Calculated properties

Q: What does r²SCAN give for full-Heusler Co2MnGa?
A: The V/N is 11 Å3/atom.

Task: estimate the r²SCAN result for Cd3(BO3)(PO4) in Pna21.
Answer: V/N 12 Å3/atom

Q: What does HSE06 give for Hf4 N4 Nb1 in #87?
A: The V/N is 13 Å3/atom.

Task: estimate the SevenNet-l3i5 (machine-learned potential) result for Ir1 Ta8 in #139.
Answer: V/N 18 Å3/atom

Task: estimate the PET-MAD-S 1.6+D3(BJ) (machine-learned potential) result for AgCuGa2Te3Se in Pc.
Answer: V/N 27 Å3/atom

Task: estimate the r²SCAN result for Ba1 Ge1 O2 in #2.
Answer: V/N 19 Å3/atom

Q: What does r²SCAN+rVV10 give for CsBrF4 in Immm?
A: The V/N is 19 Å3/atom.

Task: estimate the PBEsol result for As2 Cd1 La1 Li1 in #156 (-1.5% biaxial strain in the (0001) plane).
Answer: V/N 23 Å3/atom

Task: estimate the EAM (force field) result for Ni1 Ti1 in #157 (remark: doubtful).
Answer: V/N 14 Å3/atom
Experimentally, Ni1 Ti1 (P21/m) has a volume of 13.64 Å³/atom (diffraction).

Q: What does r²SCAN+rVV10 give for Al2 Fe3 Pb1 in #187?
A: The V/N is 16 Å3/atom.

Q: What does r²SCAN give for Ni4 Pt4 W1 in #139?
A: The V/N is 13 Å3/atom.

Q: What does r²SCAN give for O4 Pb1 Sr2 in #55?
A: The V/N is 16 Å3/atom.
Experimentally, it has a volume of 15.47 Å³/atom (diffraction).

Task: estimate the PET-OMat-S (machine-learned potential) result for Co2 Fe1 Ni2 Ru3 in #42.
Answer: V/N 12 Å3/atom

Task: estimate the OFR2 result for Mg1 O4 Sc2 in #227.
Answer: V/N 12 Å3/atom

Q: What does r²SCAN give for B1 Ni3 in #62?
A: The V/N is 9 Å3/atom.
In the lab, it shows a volume of 9.48 Å³/atom (293 K, diffraction).

Q: What does PBEsol give for S1 Se1 Zn2 in #8?
A: The V/N is 21 Å3/atom.

Task: estimate the HSE06 result for Cu3 Ni1 V12 in #139.
Answer: V/N 13 Å3/atom

Q: What does r²SCAN give for Al1 Sc1 Y1 Zn1 in #216?
A: The V/N is 21 Å3/atom.

Q: What does r²SCAN give for Ge2 In3 Mg3 Pt1 in #189?
A: The V/N is 21 Å3/atom.

Task: estimate the HSE06 result for Hg3 S1 Se2 in #15.
Answer: V/N 30 Å3/atom

Q: What does HSE06 give for Ga8P7Sb in I-42m (+0.8% biaxial strain in the (001) plane)?
A: The V/N is 21 Å3/atom.

Q: What does r²SCAN give for Al4 Fe3 in #139?
A: The V/N is 13 Å3/atom.

Q: What does r²SCAN give for Ce1 N2 Sm1 in #166?
A: The V/N is 16 Å3/atom.

Task: estimate the PBEsol result for B4 Co1 Fe7 in #38 (at 12 GPa).
Answer: V/N 8 Å3/atom